r2SCAN gives Ca2TiO4 (Fddd) an electronic permittivity of 3.39, an ionic permittivity of 6.57, a refractive index of 1.84, a birefringence of 0.057, a reflectance below the gap of 0.088 and an electronic polarisability of 10.6 Å³ per formula unit.

r2SCAN and HSE06 predicts that Ruddlesden–Popper Na2Gd2Ti3O10 (remark: has imaginary modes) has an electronic permittivity of 4.28, a refractive index of 2.07, a birefringence of 0.113, a reflectance below the gap of 0.121, an electronic polarisability of 25.5 Å³ per formula unit and a highest polar longitudinal frequency of 913 cm-1.

r2SCAN predicts that ZnAlON (Pca2_1) has an electronic permittivity of 4.11, an ionic permittivity of 4.57, a refractive index of 2.03, a birefringence of 0.019, a reflectance below the gap of 0.115 and an electronic polarisability of 5.35 Å³ per formula unit.

r2SCAN gives Sr2ScNbO6 (C2/m) an electronic permittivity of 4.51, an ionic permittivity of 36.8, a refractive index of 2.12, a birefringence of 0.014, a reflectance below the gap of 0.129 and an electronic polarisability of 16.9 Å³ per formula unit.

r2SCAN predicts that Na2W2O7 (Cmce) has an electronic permittivity of 3.09, a lowest optical vibration at Γ of 33 cm⁻¹, a highest vibration at Γ, with the longitudinal shift of 985 cm⁻¹ and a mean frequency of the polar vibrations of 180 cm⁻¹.

r2SCAN gives ZnS (F-43m) (remark: a coarse k-mesh leaves it low) an electronic permittivity of 5.4. In experiments on ZnS (F-43m), the electronic permittivity is 5.13.

r2SCAN gives sulvanite-type copper tantalum sulfide an electronic permittivity of 5.81, an ionic permittivity of 0.29, a refractive index of 2.41, a birefringence of 0.000, a reflectance below the gap of 0.171 and an electronic polarisability of 24.4 Å³ per formula unit. In the lab, Cu3TaS4 (P-43m) shows a refractive index of 2.19 (film, at 852 nm, optical interference fringes).

r2SCAN gives NaAg(NO2)2 (Fdd2) an electronic permittivity of 2.82, an ionic permittivity of 3.51, a refractive index of 1.68, a birefringence of 0.325, a reflectance below the gap of 0.064 and an electronic polarisability of 9.89 Å³ per formula unit.

r2SCAN gives Sn6SiO8 (F-43m) (remark: has imaginary modes) an electronic permittivity of 5.02, a refractive index of 2.24, a birefringence of 0.000, a reflectance below the gap of 0.146, an electronic polarisability of 38.0 Å³ per formula unit and a highest polar longitudinal frequency of 860 cm-1.

r2SCAN predicts that La3YTi4O14 (R-3m) (remark: has imaginary modes) has an electronic permittivity of 5.54, a refractive index of 2.35, a birefringence of 0.000, a reflectance below the gap of 0.163, an electronic polarisability of 39.8 Å³ per formula unit and a highest polar longitudinal frequency of 695 cm-1.

r2SCAN and r2SCAN+rVV10 gives KLaTe2 (R-3m) an electronic permittivity of 5.66, an ionic permittivity of 5.95, a refractive index of 2.38, a birefringence of 0.349, a reflectance below the gap of 0.167 and an electronic polarisability of 22.3 Å³ per formula unit.

r2SCAN+U and HSE06 gives CaMnO2 (R-3m) an electronic permittivity of 3.86, an ionic permittivity of 14.4, a refractive index of 1.96, a birefringence of 0.022, a reflectance below the gap of 0.106 and an electronic polarisability of 5.72 Å³ per formula unit.

r2SCAN and r2SCAN+rVV10 predicts that alpha-molybdenum(IV) telluride has an electronic permittivity of 15.5, an ionic permittivity of 1.12, a refractive index of 3.93, a birefringence of 1.380, a reflectance below the gap of 0.353 and an electronic polarisability of 15.2 Å³ per formula unit. In experiments on it, the electronic permittivity is 8.4 (2H, along c, from reflectance at 1.6 um, at liquid-nitrogen temperature), the refractive index is 3.3 (2H, at 1550 nm, along c, spectroscopic ellipsometry) and the size of the birefringence is 1.54 (roughly, negative, for light of 1,550 nm, by spectroscopic ellipsometry, on exfoliated multilayer flakes).

r2SCAN predicts that lead iodide hydroxide (Pnma) has an electronic permittivity of 5.37, an ionic permittivity of 19.8, a refractive index of 2.32, a birefringence of 0.103, a reflectance below the gap of 0.158 and an electronic polarisability of 12.5 Å³ per formula unit.

r2SCAN predicts that La3TaO7 (Cmmm) (remark: has imaginary modes) has an electronic permittivity of 4.41, a refractive index of 2.10, a birefringence of 0.052, a reflectance below the gap of 0.126, an electronic polarisability of 21.5 Å³ per formula unit and a highest polar longitudinal frequency of 709 cm-1.

r2SCAN gives CdZnSi2P4 (I-4) an electronic permittivity of 9.63, an ionic permittivity of 2.13, a refractive index of 3.10, a birefringence of 0.006, a reflectance below the gap of 0.263 and an electronic polarisability of 28.4 Å³ per formula unit.

HSE06 gives Li3BP2O8 (P-1) an electronic permittivity of 2.44, a refractive index of 1.56, a birefringence of 0.041, a reflectance below the gap of 0.048 and an electronic polarisability of 10.8 Å³ per formula unit.

r2SCAN gives BaSrCaMgSi2O8 (P3m1) (remark: has imaginary modes) an electronic permittivity of 3.16, a refractive index of 1.78, a birefringence of 0.044, a reflectance below the gap of 0.078, an electronic polarisability of 17.8 Å³ per formula unit and a highest polar longitudinal frequency of 1087 cm-1.

r2SCAN predicts that Cu2Ga2Se3S (C2) has an electronic permittivity of 8.91, an ionic permittivity of 2.42, a refractive index of 2.99, a birefringence of 0.034, a reflectance below the gap of 0.248 and an electronic polarisability of 29.0 Å³ per formula unit.

PBE0 predicts that CdCl2-type cobalt dichloride (R-3m) has an electronic permittivity of 2.95.

HSE06 predicts that Na2La2Ti3O10 (I4/mmm) has an electronic permittivity of 4.28, a refractive index of 2.07, a birefringence of 0.117, a reflectance below the gap of 0.121 and an electronic polarisability of 26.3 Å³ per formula unit.

r2SCAN and r2SCAN+rVV10 predicts that Cd(H2PO4)2·2H2O (P2_1/c) has an electronic permittivity of 2.47, an ionic permittivity of 3.13, a refractive index of 1.57, a birefringence of 0.075, a reflectance below the gap of 0.050 and an electronic polarisability of 15.6 Å³ per formula unit.

r2SCAN and r2SCAN+rVV10 gives W2MoTe6 (P3m1) an electronic permittivity of 13.8, an ionic permittivity of 0.78, a refractive index of 3.72, a birefringence of 1.558, a reflectance below the gap of 0.332 and an electronic polarisability of 46.3 Å³ per formula unit.

HSE06 gives BaSi2S5 (Fd-3m) an electronic permittivity of 4.26, a refractive index of 2.06, a birefringence of 0.000, a reflectance below the gap of 0.121 and an electronic polarisability of 24.7 Å³ per formula unit.